Task: estimate the r2SCAN result for BaNiPu₂N₄ (Cmcm, no. 63).
Answer: states at Fermi level with spin-orbit coupling 0.28 per eV per atom

Task: estimate the HSE06 result for ZrSeS (P3m1, no. 156).
Answer: theoretical band gap 1.44 eV
Measurements on ZrSeS (alloy, P-3m1) find a band gap of 1.32 eV (optical absorption).

Q: What does r²SCAN shifted to the HSE06 gap give for Ca₃Sn₂ (P4₃2₁2, no. 96)?
A: The theoretical onset above band gap is 0.33 eV, the onset of direct absorption at 10 per μm is 0.98 eV, the direct absorption at 589 nm is 62 per μm and the efficiency of an ideal solar cell 0.5 μm thick by direct absorption is 11.2 %.

Task: estimate the r2SCAN result for the (20-1) surface of Cr2VTe4 (C2/m) (ending in Te over Cr, Te and V).
Answer: outer atoms move out from slab middle (Te) 0.04 Å

Task: estimate the r2SCAN result for Ti₈Ni₃Ru (P4/mmm, no. 123).
Answer: colour CIELAB (L*) 80, colour CIELAB (a*) -3, colour CIELAB (b*) 4 and colour CIELAB (C*) 5

Task: estimate the r2SCAN result for moganite-type AlPO₄.
Answer: highest phonon frequency 1261 cm-1, highest longitudinal phonon frequency at gamma 1261 cm-1, mean phonon frequency 552 cm-1, Debye temperature of the mean phonon frequency 1059 K, widest phonon gap 309 cm-1 and zero point energy 102.7 meV/atom
Experimentally, AlPO4 (α-quartz type, P3121) has a Debye temperature of 492.5 K (298 K, from elastic constants, ultrasonic pulse).

Q: What does r2SCAN give for a (100) slab of Cu₃Ge (I4/mmm, no. 139) (film 3.7 angstroms in thickness)?
A: The density of states within about 0.2 eV of the Fermi level is 0.346 states/eV per atom.

Task: estimate the r²SCAN shifted to the HSE06 gap result for K₅Li₂NdF₁₀ (Pnma, no. 62) (remark: 4f levels left out).
Answer: onset of direct absorption at 1 per μm 8.97 eV, theoretical onset above band gap 0.14 eV, onset of direct absorption at 10 per μm 9.68 eV, direct absorption at 589 nm 0.00 per μm and efficiency of an ideal solar cell 0.5 μm thick by direct absorption 0.0 %

Q: What does r²SCAN+rVV10 give for In(101)/MgO(001) (remark: this method failed a lab check: a work of adhesion's change between two substrates)?
A: The work of separation is 0.480 J/m², the work of adhesion (at most twice the metal's surface energy) is 0.475 J/m² and the contact angle is 94.6 degrees.

Task: estimate the vdW-DF3-opt2 result for double perovskite Ba₂CdWO₆.
Answer: shear modulus (Hill average) 57.94 GPa, Young's modulus (Hill average) 151.4 GPa, elastic constant C11 215.2 GPa, elastic constant C12 88.51 GPa and elastic constant C44 54.61 GPa

Task: estimate the r2SCAN result for La₂ZnO₄ (C2/m, no. 12) (remark: has imaginary modes).
Answer: electronic permittivity 3.92, refractive index 1.98, birefringence 0.053, reflectance below the gap 0.108, electronic polarisability 13.9 Å³ per formula unit and highest polar longitudinal frequency 718 cm-1

Q: What does HSE06 give for Bi substituting for Se (next to 5 Cd and 1 Mg) in MgCd2Se3 (C2/m) (1 in 18)?
A: The theoretical widest gap near the Fermi level is 0.244 eV and the theoretical gap between filled and empty levels is 0.000 eV.

Task: estimate the r²SCAN+rVV10 result for NaPuBr₆ (R3̄, no. 148).
Answer: net moment 0.00 μB per atom

Q: What does PBEsol give for Ga₂SSe₂ (Cm, no. 8) (remark: doubtful)?
A: The mean electronic relative permittivity is 7.858 and the long-wavelength refractive index (mean over directions) is 2.803.

Task: estimate the r2SCAN result for CePtGa₃ (I4mm, no. 107).
Answer: states at the Fermi level per eV per atom of its element (Ce 5d) 0.65, states at the Fermi level per eV per atom of its element (Ce 4f) 1.19, states at the Fermi level per eV per atom of its element (Pt 5d) 0.21, states at the Fermi level per eV per atom of its element (Ga 4s) 0.037 and states at the Fermi level per eV per atom of its element (Ga 4p) 0.29

Q: What does r2SCAN give for Ba₃PtO₄ (I4/mmm, no. 139) (remark: doubtful)?
A: The hole mass (harmonic mean over directions) is 2.898 m_e.

Q: What does v2-sregTM give for a (101) slab of RhAuIn₄ (roughly 7 Å in thickness, corresponding to a {111} face of the cubic parent) (remark: doubtful)?
A: The density of states within about 0.2 eV of the Fermi level is 0.507 states/eV per atom.

Task: estimate the r2SCAN result for Er₂S₃ (P2₁/m, no. 11).
Answer: bulk over shear modulus 2.25, longitudinal sound speed 4.47 km/s, transverse sound speed 2.36 km/s, mean sound speed 2.64 km/s, Debye temperature 279 K and minimum lattice thermal conductivity 0.64 W/(m K)

Task: estimate the HSE06 result for a disordered solid solution of Sr₂Mg₀.₂₅Ca₀.₇₅WO₆ (I4/m, no. 87) (remark: The cell didn't keep the structure that is given, since the atoms of one kind of site moved 0.35 Å together, so its values are those of a distorted form).
Answer: gaps to the conduction edge at other points (near k = (0.32, 0.34, 0)) 4.68 eV, gaps to the conduction edge at other points (near k = (0.17, 0.17, 0)) 4.83 eV and gaps to the conduction edge at other points (Γ) 4.86 eV

Task: estimate the r²SCAN+rVV10 result for SrAg2PbCl6 (R-3).
Answer: energy above hull 73 meV/atom, cohesive energy 3.44 eV/atom, density 4.23 g/cm³ and formation energy with spin-orbit coupling -1.481 eV/atom

Task: estimate the r²SCAN+rVV10 result for Ta₄GeB (P4/mcc, no. 124).
Answer: density 14.88 g/cm³, energy above competing phases 23 meV/atom, cohesive energy 7.83 eV/atom and states at Fermi level 0.35 per eV per atom

Q: What does r2SCAN give for SrZnB₂O₅ (C2, no. 5)?
A: The elastic constant (C44) is 14.6 GPa, the elastic constant (C55) is 40.8 GPa, the elastic constant (C66) is 40.9 GPa, the elastic constant (C15) is -25.6 GPa, the elastic constant (C25) is 11.3 GPa and the elastic constant (C35) is 9.2 GPa.

Q: What does r²SCAN+U give for SrMnO(BO₃) (Pnma, no. 62) (T = 300 K)?
A: The lattice thermal conductivity is 3.3 W/(m K), the isotopically pure lattice thermal conductivity is 3.4 W/(m K), the lattice thermal conductivity in 100 nm grains is 2.5 W/(m K), the lattice thermal diffusivity is 1.3 mm²/s, the isochoric heat capacity is 2.41 MJ/(m³ K) and the heat capacity weighted anharmonic linewidth percent of frequency is 2.8.

Q: What does r²SCAN+rVV10 give for Cs4PuCl7 (C2/m)?
A: The theoretical band gap is 0.98 eV.